[DFT-r2SCAN] scheelite-type SrMoO4 (space group I41/a) (remark: without LO-TO splitting): top zone-centre optical mode = 902 1/cm; vs experimental value: highest zone-centre phonon = 886 cm⁻¹ (powder, FT-Raman)
[DFT-r2SCAN] Tm6ReO12 (space group R-3): mean Tm Bader volume = 12.2 Å³, mean Re Bader volume = 9.7 Å³, mean O Bader volume = 13.3 Å³
[DFT-r2SCAN] YPd2GaSi (space group P4/nmm): Y 4d contribution to N(EF) in states per eV per Y atom = 0.79, Pd 4d contribution to N(EF) in states per eV per Pd atom = 0.28, Ga 4s contribution to N(EF) in states per eV per Ga atom = 0.032, Ga 4p contribution to N(EF) in states per eV per Ga atom = 0.46, Si 3p contribution to N(EF) in states per eV per Si atom = 0.51
[DFT-r2SCAN] Pd5Ga3 (space group Pbam): unscreened plasma frequency = 3.65 eV, rms Fermi velocity ⟨v_F²⟩^(1/2) = 4.36 ×10⁵ m/s, ρλ = 18.1 ×10⁻¹⁶ Ω m², lowest free-carrier plasma energy = 3.45 eV, highest plasma frequency ωp in any direction = 3.93 eV, best-axis ρλ = 14.9 ×10⁻¹⁶ Ω m²